## cubic Cr₄RuRh (space group F-43m, No. 216)
r²SCAN results
remark: With all its spins parallel, the crystal lies 0.21 meV per spin above this order in r2SCAN, which is far less than in the model. So its spins don't follow the model, and none of these values can be relied on
mean spins with what they induce (Cr): 0.22 μB

## Cr6Se2S7 (space group Pca21)
r²SCAN+rVV10 results
bulk modulus: 106 GPa

## orthorhombic Ti₂I₂BrCl (space group Pmn2₁, No. 31)
r²SCAN+U+rVV10 results
sizes of spin moments (with spin-orbit coupling, Ti): 1.56 μB

## wurtzite InSb
PET-OMat-S (machine-learned potential) results
remark: without LO-TO splitting
top optical phonon: 163 cm-1
observed: InSb (zincblende, F-43m): highest zone-centre phonon = 179.6 cm⁻¹ (300 K, polarized micro-Raman)

## triclinic Y₁₆Al₁₅VO₄₈ (space group P-1, No. 2)
r²SCAN0 results
volume: 10.1 Å³/atom

## Tl2PbSnCl6 (space group P21/c)
r²SCAN+rVV10 results
field gradient Vzz (Tl): -3.75 ×10²¹ V/m²
field gradient's asymmetry (Tl): 0.49
field gradient Vzz (Pb): -2.54 ×10²¹ V/m²
field gradient's asymmetry (Pb): 0.92
field gradient Vzz (Sn): -1.12 ×10²¹ V/m²
field gradient's asymmetry (Sn): 0.71

## monoclinic Hf₂Ir₂BiSb (space group Pm, No. 6)
r²SCAN results
volume: 21.4 Å³/atom

## rhombohedral Mg₃Pd₄Ag (space group R-3m, No. 166)
r²SCAN results
mean interband ε2 from 800 to 2500 nm: 25

## hexagonal Ba₃MgTiWO₉ (space group P6₃mc, No. 186)
r²SCAN results
remark: signs depend on the cell's orientation
Pockels coefficient (r33): 1.84 pm/V
Pockels coefficient (r13): 0.26 pm/V
Pockels coefficient (r51): -0.18 pm/V

## CsMgAuSe2 (space group Cmme)
r²SCAN+rVV10 results
hole mass (along a): 0.28 m_e
hole mass (along c): 2.0 m_e
hole mass (along b): 7.9 m_e

## orthorhombic InAl₂N₃ (space group Cmc2₁, No. 36)
HSE results
scattering efficiency of the strongest Raman line above 50 cm⁻¹ in HSE06: 92.3 10⁻⁹ per cm and steradian
scattering efficiency of all the Raman lines above 50 cm⁻¹, longitudinal ones aside, in HSE06: 424.7 10⁻⁹ per cm and steradian
share of the strongest Raman line in the spectrum's area, in HSE06: 22 %
highest vibration at Γ, without the longitudinal shift, in HSE06: 728 cm⁻¹

## orthorhombic Ru₃CdAl₄ (space group Pmmm, No. 47)
r²SCAN results
phonon-limited resistivity at 300 K: 9.4 μΩ cm

## orthorhombic LaTaO₄ (space group Cmc2₁, No. 36)
AMSET without the carriers' screening of phonons (r²SCAN's bands fitted to HSE06's, with spin-orbit coupling) results
mobility of holes at 600 K by AMSET: 1 cm²/(V s)
peak power factor with holes at 600 K by AMSET: 3.1 μW/(cm K²)
Seebeck coefficient with 10¹⁹ holes per cm³ at 600 K by AMSET: 562 μV/K
peak figure of merit with holes at 600 K for an assumed lattice: 0.17
mobility of holes at 600 K by AMSET along the second-best axis: 0.0 cm²/(V s)
rate at which polar phonons scatter holes in the pure crystal at 600 K: 488.5 per ps

## tetragonal HfGaAl₂ (space group P4/mmm, No. 123)
GGA-PBEsol results
lowest optical phonon at the zone centre (negative if imaginary): 123.0 cm⁻¹
resistivity from phonons at 300 K (in the basal plane): 9.766 μΩ cm
resistivity from phonons at 300 K (along c): 9.601 μΩ cm
electron-phonon coupling constant λ: 0.447
electrons' mean free path at 300 K: 9.387 nm

## hexagonal ScPtZn₄ (space group P6/mmm, No. 191)
r²SCAN results
field gradient Vzz (Sc): -4.98 ×10²¹ V/m²
field gradient's asymmetry (Sc): 0.00
quadrupole coupling size (Sc): 26.5 MHz
highest NQR line (Sc): 5.68 MHz
field gradient Vzz (Zn): 3.72 ×10²¹ V/m²
field gradient's asymmetry (Zn): 0.00

## orthorhombic Hf₃CP (space group Cmcm, No. 63)
r²SCAN results
elastic constant (C44): 86.1 GPa
elastic constant (C55): 138 GPa
elastic constant (C66): 155 GPa

## triclinic C₄H₁₀CaN₈O₆ (space group P-1, No. 2)
r²SCAN+rVV10 results
gap slope with pressure: -94.3 meV/GPa
calculated gap slope with log volume: 2.37 eV
calculated least direct gap slope with log volume: 2.87 eV
hydrostatic bulk modulus: 25.1 GPa

## alpha-quartz SiO₂ (space group P3₂21, No. 154), Hf at the Si position neighboring Li at an interstitial site
HSE results
metastable transition level above valence band (+1/0): 6.46 eV
metastable transition level below conduction band (+1/0): 1.32 eV

## GeSi2O6 (space group C2/c), F on O's site, site 8f at 0.11 0.12 0.55
r²SCAN with HSE06 band edges results
unpaired electrons (charge +1): 0.00
unpaired electrons (charge 0): 1
unpaired electrons (charge -1): 0.00

## Sn5S6Te4 (space group P3m1)
rev-vdW-DF2 results
volume: 26.2 Å³/atom

## LiNbWO6 (space group P-421m)
r²SCAN results
gap slope with pressure: 16.4 meV/GPa
calculated gap slope with log volume: -1.86 eV
calculated least direct gap slope with log volume: -2.42 eV
hydrostatic bulk modulus: 113 GPa

## tetragonal Mg₂InSn (space group P4/mmm, No. 123)
r²SCAN results
states at the Fermi level: 0.37 per eV per atom

## monoclinic Sc₂S₃ (space group C2/m, No. 12), (131) face, Sc₂S₃-terminated, with Sc₂S₃ beneath, from the bulk band edges
r²SCAN results
surface electron affinity: 4.44 eV

## tetragonal RuMnIr₆ (space group P4/mmm, No. 123)
PET-OMat-S (machine-learned potential) results
elastic Debye temperature: 431.4 K